Calculated properties

crystal  symmetry  system  functional  remark  theoretical band gap [eV]  experimental value
TiCo3Al2 intermetallic  P4/mmm  -  r²SCAN  -  0.00  -
InAlTeO6  P-31c  -  r²SCAN  -  2.83  -
barium copper plutonium oxide (Ba2CuPuO6)  I4/m  -  HSE06  -  2.83  -
RbAuF6  R-3  -  GW (G0W0 from r2SCAN)  -  6.68  -
BiTeI (bismuth telluroiodide)  P3m1  -  r2SCAN+rVV10  -  1.47  band gap 0.38 eV
barium copper fluoride (Ba2Cu5F14)  C2/c  -  HSE06  -  4.40  -
FeSi-type osmium monosilicide  P213  at the r²SCAN equilibrium geometry  DD-RSH-CAM with spin-orbit coupling  -  0.52  band gap 0.34 eV (direct)
francium platinum phosphide (FrPtP)  P21/c  -  HSE06  -  0.00  -
La11V4O26  P-1  -  r2SCAN+U  -  0.00  -
InAlP (In content 10.8%)  F-43m  statistically disordered mixed crystal  HSE06  -  2.28  -
GeSiC(010) surface  Cm  6.6 Å slab  HSE06  -  0.00  -
BaZrO3 (barium zirconate)  R-3  -  TM  -  4.17  BaZrO3 (perovskite, Pm-3m): band gap 5.0 eV (powder, optical spectroscopy)
Na2LaO6I  R-3  +2% biaxial strain in the (11-20) plane  HSE06  -  4.19  -
Tm2S3  P-62m  -  r²SCAN  4f levels left out  1.13  Tm2S3 (cubic): band gap 2.43 eV
ScGa intermetallic  Pm-3m  -  r²SCAN  -  0.00  -
CdCN2 (cadmium cyanamide)  P63/mmc  -  HSE06  -  3.40  -
BiInS3  P21/m  +1.6% biaxial strain in the (010) plane, other dimensions held  DD-RSH-CAM  -  2.13  BiInS3 (Pnma): band gap 1.3 eV (film, 500 nm, optical absorption)
C4H6O2S4  P-1  -  HSE06  -  4.60  -
lithium strontium arsenide (LiSrAs)  Pnma  (010) surface plane, 4.5 Å slab  GW (G0W0 from r2SCAN)  -  1.63  -
palladium iridium silicide (PdIr2Si2)  P-3m1  -  HSE06  -  0.00  -
magnesium yttrium aluminum silicide (MgYAlSi2)  P3m1  -  HSE06  -  0.00  -
potassium tin oxide (K2SnO2)  P-1  -  HSE06  -  2.22  -
Zr6Nb intermetallic  R-3  -  HSEsol  -  0.00  -
BaRhO6I  P312  -  HSE06  -  3.37  -
MoB3  R-3m  +2.4% biaxial strain in the (0001) plane, other dimensions held  HSE12s  -  0.00  -
Sr2Pr2As3Br  R-3m  -  HSE06  4f levels left out  0.45  -
tungsten zinc oxide (W2ZnO4)  Fd-3m  -2.25% isotropic strain within the (111) plane  LDA  -  0.00  -
tetragonal germanium disulfide  I-42d  -  HSE06  -  3.88  GeS2 (amorphous, glass): optical gap 3.2 eV (approximate)
Ba3MnTi2O8  P-3m1  -  HSE06  -  4.45  -
gamma-H4NI  -  -  optB88-vdW  -  3.65  -
sodium protactinium uranium sulfide (Na2PaUS6)  P21/c  -  r²SCAN  -  1.26  -
Mg2MnI4Br2  C2/m  -  DD-RSH-CAM  -  5.09  -